How well do first-principles methods describe Magnéli phase V4O7?

Formation energy
- expt.: -2692 kJ/mol, or -2.536 eV/atom (formation enthalpy, powder, 298.15 K, combustion calorimetry)
- calculated, BEEF-vdW: -2.349 eV/atom
- calculated, LAK: -2.731 eV/atom
- calculated, PBEsol: -2.42 eV/atom
- calculated, LDA: -2.682 eV/atom
- calculated, r2SCAN+U+rVV10: -2.514 eV/atom
- calculated, PBE: -2.34 eV/atom
- calculated, r2SCAN+D3: -2.676 eV/atom
- calculated, HSE06: -2.683 eV/atom
- calculated, r2SCAN: -2.674 eV/atom
- calculated, optB88-vdW: -2.619 eV/atom
- calculated, MS2: -2.568 eV/atom
- calculated, vdW-DF-cx: -2.468 eV/atom
- calculated, r2SCANh: -2.781 eV/atom
- calculated, HSE06+D3: -2.632 eV/atom

Debye temperature
- expt.: 729 K
- calculated, RPBE: 643 K
- calculated, HSE06: 706 K
- calculated, r2SCAN: 663 K
- calculated, rVV10: 649 K
- calculated, r2SCANh: 699 K
- calculated, B3LYP: 699 K
- calculated, HSE06+D3: 709 K
- calculated, MS2: 666 K
- calculated, PBE0: 706 K
- calculated, r2SCAN+D4: 665 K
- calculated, r2SCAN+D3: 664 K
- calculated, LDA: 702 K
- calculated, PBEsol: 668 K
- calculated, PBE: 657 K